hexagonal IrMgP (P-6m2)
functional: optB88-vdW
volume: 17.0 Å³ per atom

Hg2Zn2SSe3 (R3m)
functional: HISS+SOC
volume: 24.7 Å³ per atom

cubic AlScYAg (F-43m)
functional: HISS
volume: 22.2 Å³ per atom

monoclinic Ga2InZnSr (C2)
functional: OFR2
volume: 21.6 Å³ per atom

orthorhombic Ti4BaO9 (Pmmn)
functional: RPBE
volume: 13.1 Å³ per atom

tetragonal SnCdN2 (I-42d)
functional: hybrid DFT (HSE06)
volume: 15.5 Å³ per atom

rock-salt CaO (Fm-3m), -1.2% biaxial strain in the (110) plane
functional: rigid-ion Morse (force field)
volume: 13.4 Å³ per atom
measured: unstrained CaO (Fm-3m): volume = 13.91 Å³/atom (diffraction)

Ba2CdBi2 (Cmc21)
functional: hybrid DFT (HSE06)
volume: 40.2 Å³ per atom

CrBiO4 (C2/c)
functional: hybrid DFT (HSE06)
remark: doubtful: it relaxed to a cell whose proportions differ from the given one's by over 8%
volume: 13.6 Å³ per atom

vacancy-ordered double perovskite PtRb2I6
functional: rev-vdW-DF2
volume: 38.9 Å³ per atom
measured: volume = 39.20 Å³/atom (diffraction)

tetragonal GeTe2 (P4_12_12)
functional: DFT (PBEsol)
volume: 31.5 Å³ per atom

CaCu3P2 (C2/m)
functional: DFT (r2SCAN)
volume: 15.0 Å³ per atom

wolframite-type ReMnO4 (P2/c)
functional: r²SCAN+U
volume: 11.4 Å³ per atom

rhombohedral TiTaC (R3m)
functional: DFT (PBEsol)
volume: 13.2 Å³ per atom

CrP3O9 (Cc)
functional: hybrid DFT (HSE06)
volume: 12.3 Å³ per atom
measured: volume = 11.93 Å³/atom (diffraction)

orthorhombic AlPO4 (Pnma)
functional: DFT (r2SCAN)
volume: 9.9 Å³ per atom
measured: AlPO4 (P3121): volume = 12.89 Å³/atom (diffraction)